{"compound": "K3Tl2AgBr6", "space_group": "C2/m", "method": "r2SCAN+rVV10", "energy above hull [meV/atom]": 48, "cohesive energy [eV/atom]": 2.97, "density [g/cm³]": 4.65, "formation energy with spin-orbit coupling [eV/atom]": -1.308}
{"compound": "AlNbBr8", "space_group": "Cmcm", "method": "r2SCAN+rVV10", "field gradient Vzz (Al) [×10²¹ V/m²]": 1.84, "field gradient's asymmetry (Al)": 0.91, "quadrupole coupling size (Al) [MHz]": 6.51, "highest NQR line (Al) [MHz]": 1.75, "field gradient Vzz (Nb) [×10²¹ V/m²]": -8.60, "field gradient's asymmetry (Nb)": 0.49}
{"compound": "caesium silver antimony chloride double perovskite", "space_group": "Fm-3m", "system": "at the r2SCAN+rVV10 geometry", "method": "mTASK", "calculated least direct gap [eV]": 3.27}
{"compound": "CePd2Al2", "space_group": "P4/nmm", "method": "r2SCAN", "nearest neighbours (Pd–Al) [Å]": 2.49, "nearest neighbours (Ce–Pd) [Å]": 3.32}
{"compound": "orthorhombic Sm-Zn compound SmZn2", "space_group": "Imma", "method": "r2SCAN", "resistivity at 300 K (a) [μΩ cm]": 50, "resistivity at 300 K (b) [μΩ cm]": 76, "resistivity at 300 K (c) [μΩ cm]": 51}
{"compound": "monoclinic lithium magnesium rhodium oxide (Li2MgRhO4)", "space_group": "P2/m", "method": "r2SCAN", "permittivity at 633 nm (ε1)": 3.4, "permittivity at 633 nm (ε2)": 2.6}
{"compound": "MnPdPtCu", "space_group": "F-43m", "method": "r2SCAN", "largest spin moment within a sphere [μB]": 4.05}
{"compound": "orthorhombic Y-In-Ga compound Y2In3Ga2", "space_group": "Cmmm", "method": "r2SCAN", "resistivity times mean free path along worst axis [×10⁻¹⁶ Ω m²]": 26.5}
{"compound": "tetragonal Ca-Y-Ti-Pt compound CaYTiPt2", "space_group": "I-4m2", "method": "HSE06", "formation energy [eV per atom]": -0.83}
{"compound": "Na4NpTa3N8", "space_group": "R-3m", "method": "r2SCAN", "calculated band gap with spin-orbit coupling [eV]": 0.00}
{"compound": "amorphous Zr0.9Sc0.1O1.95/4H-SiC", "method": "dielectric-dependent PBE0", "remark": "a learned potential made the glass", "calculated insulator gap [eV]": 5.620}
{"compound": "monoclinic Fe-Co-Ni compound Fe5CoNi", "space_group": "Cm", "method": "optB88-vdW", "remark": "doubtful: it includes the strain energy of another functional's geometry", "formation energy [eV per atom]": 0.00}
{"compound": "orthorhombic SrMgB2O5", "space_group": "Pbca", "method": "a hybrid's calculation of manganese's light (HSE06 ΔSCF on r2SCAN+U's structure, scaled to measurement)", "energy of Mn²⁺'s emission [eV]": 2.02}
{"compound": "Li3PmSm2Te6", "space_group": "C2/m", "method": "r2SCAN+rVV10", "hole mass (normal to the ab plane) [m_e]": 0.24, "hole mass (along b) [m_e]": 1.4, "hole mass (along a) [m_e]": 1.4}
{"compound": "cubic zirconium ruthenium telluride (ZrRuTe)", "space_group": "F-43m", "system": "under uniaxial strain of +1.6% in the [111] direction", "method": "revTPSS", "energy relative to the unstrained cell [meV/atom]": 2.632, "uniaxial stress, positive in tension [GPa]": 2.590}
{"compound": "monoclinic Sr-Ag-Al compound Sr2AgAl(100)", "space_group": "P21/m", "system": "thickness t = 11.9 Å", "method": "HSE06", "calculated band gap [eV]": 0.00}